Computed values

| Crystal | Symmetry | Case | Functional | Cell volume per atom [Å³ per atom] | experiment |
|---|---|---|---|---|---|
| Fe2(SeO3)3·H2O | P21/c | - | r2SCAN+U | 13 | - |
| Zn3SnO | Pm-3m | - | OFR2 | 15 | - |
| TiNiAl | P63/mmc | - | DFT-r2SCAN | 14 | - |
| HfPtNiZn | F-43m | - | DFT-PBEsol | 15 | - |
| Na2PtC6N6 | P-31m | - | DFT-r2SCAN | 17 | - |
| YLuPAsO8 | I-4m2 | - | DFT-r2SCAN | 12 | - |
| NaCuSe | P63/mmc | - | DFT-HSE06 | 20 | NaCuSe (P4/nmm): volume 19.11 Å³/atom (diffraction) |
| Mg5AgIn6 | Immm | - | DFT-r2SCAN | 22 | - |
| Y5ScZn6 | Immm | - | DFT-PBEsol | 21 | - |
| ZrPtAl2 | Cmcm | - | DFT-r2SCAN | 17 | - |
| CaNi6Ga4 | P-6m2 | - | DFT-r2SCAN | 14 | - |
| Mg16Al12S | R3m | - | DFT-r2SCAN | 20 | - |
| CsAlC2S6 | R-3 | - | DFT-PBEsol | 24 | - |
| WMoAs2Br2 | P3m1 | - | DFT (LDA) | 19 | - |
| SrLiSn | P-6m2 | - | MACE-MPA-0 (machine-learned potential) | 29 | - |
| CsCl-type RhAl | - | - | DFT-r2SCAN | 13 | - |
| MgIr3Ge2 | Pnma | - | DFT-r2SCAN | 15 | - |
| NdCoSi3 | I4mm | - | DFT-HSE06 | 16 | - |
| Fr2NaBiBr6 | Fm-3m | - | r2SCAN+rVV10 | 37 | - |
| PrFeCo4 | P-6m2 | - | DFT-r2SCAN | 15 | - |
| Mg2Zn3Te5 | I-4m2 | uniaxial strain ε = -0.75% along [110] | MACE-MPA-0 (machine-learned potential) | 32 | - |
| CaHfPb2O6 | P4mm | - | SevenNet-l3i5 (machine-learned potential) | 15 | - |
| CaMg3C8 | Immm | - | DFT-PBEsol | 14 | - |
| SrO2 | Pna21 | - | CAM-B3LYP | 15 | SrO2 (I4/mmm): volume 13.76 Å³/atom (diffraction) |